Calculated properties

## Zn₂AlO₂N (Cmc2₁)
r2SCAN meta-GGA results
remark: without LO-TO splitting
highest optical phonon frequency at Γ: 782 cm⁻¹

## AlYZn₂ (Fm-3m)
DFT (PBEsol) results
remark: without LO-TO splitting
highest optical phonon frequency at Γ: 205 cm⁻¹

## SrAlO₃ (Pm-3m)
r2SCAN meta-GGA results
remark: without LO-TO splitting
highest optical phonon frequency at Γ: 629 cm⁻¹

## Sr2ZnPAs (Cmc21)
DFT (PBEsol) results
remark: without LO-TO splitting
highest optical phonon frequency at Γ: 260 cm⁻¹

## RuGaGe (F-43m)
HISS results
remark: without LO-TO splitting
highest optical phonon frequency at Γ: 187 cm⁻¹

## rambergite (MnS)
r2SCAN meta-GGA results
remark: without LO-TO splitting
highest optical phonon frequency at Γ: 304 cm⁻¹
expt.: MnS (rock salt, Fm-3m): highest zone-centre phonon 185 cm⁻¹ (infrared reflectance)

## Ru2CoAl3 (P4/mmm)
HSE06 hybrid DFT results
remark: without LO-TO splitting
highest optical phonon frequency at Γ: 395 cm⁻¹

## YBi₃V₄O₁₆ (C222)
r2SCAN meta-GGA results
remark: without LO-TO splitting
highest optical phonon frequency at Γ: 886 cm⁻¹

## Bi4Ir2O11 (P-1)
r2SCAN meta-GGA results
remark: without LO-TO splitting
highest optical phonon frequency at Γ: 817 cm⁻¹

## La2NiCu (P21/m)
SevenNet-0 (machine-learned potential) results
remark: doubtful: it relaxed to a cell whose proportions differ from the given one's by over 8%; without LO-TO splitting
highest optical phonon frequency at Γ: 111 cm⁻¹

## Rh₄Co₂In₂BC (I4/mmm)
PET-OMat-S (machine-learned potential) results
remark: without LO-TO splitting
highest optical phonon frequency at Γ: 681 cm⁻¹

## TiTaHfRu₃ (P3m1)
PET-MAD-S 1.6 (machine-learned potential) results
remark: without LO-TO splitting
highest optical phonon frequency at Γ: 230 cm⁻¹

## LaAuO2 (Immm)
r2SCAN meta-GGA results
remark: without LO-TO splitting
highest optical phonon frequency at Γ: 630 cm⁻¹

## AgAlSe2O8 (C2/m)
DFT (PBEsol) results
remark: without LO-TO splitting
highest optical phonon frequency at Γ: 919 cm⁻¹

## Ca₂ZnSnN (P4/mmm)
MACE-MPA-0 (machine-learned potential) results
remark: without LO-TO splitting
highest optical phonon frequency at Γ: 734 cm⁻¹

## NaLiZrF₆ (P312)
PET-OMat-S (machine-learned potential) results
remark: without LO-TO splitting
highest optical phonon frequency at Γ: 556 cm⁻¹

## C₉H₅F₃MoO₃ (P1), at 8 GPa
HSE06+D3(BJ) results
remark: without LO-TO splitting
highest optical phonon frequency at Γ: 3385 cm⁻¹
expt.: C9H5F3MoO3 (P1) at ambient pressure: highest zone-centre phonon 3126 cm⁻¹ (ATR infrared spectroscopy)

## Cd₂Mg₂SSe₃ (P3m1)
PET-OMAD-S (machine-learned potential) results
remark: without LO-TO splitting
highest optical phonon frequency at Γ: 343 cm⁻¹

## TiTa₂Si₂ (P4/mbm)
DFT (PBEsol) results
remark: without LO-TO splitting
highest optical phonon frequency at Γ: 497 cm⁻¹

## ScV₂Ga₄ (I4/mmm)
r2SCAN meta-GGA results
remark: without LO-TO splitting
highest optical phonon frequency at Γ: 298 cm⁻¹

## CuAl₄InO₈ (R3m), lattice parameters set to CuAl₄GaO₈ values
r2SCAN meta-GGA results
remark: without LO-TO splitting
highest optical phonon frequency at Γ: 817 cm⁻¹

## Au₄Al₂Sn₃BiSb₂ (I-42m), lattice parameters set to Au₄In₂Sn₃BiSb₂ values
r2SCAN meta-GGA results
remark: without LO-TO splitting
highest optical phonon frequency at Γ: 189 cm⁻¹

## Zr2FeNiSb2 (R3m)
r2SCAN meta-GGA results
remark: without LO-TO splitting
highest optical phonon frequency at Γ: 264 cm⁻¹

## HfNbNiSi₃ (Amm2)
DFT (PBEsol) results
remark: without LO-TO splitting
highest optical phonon frequency at Γ: 391 cm⁻¹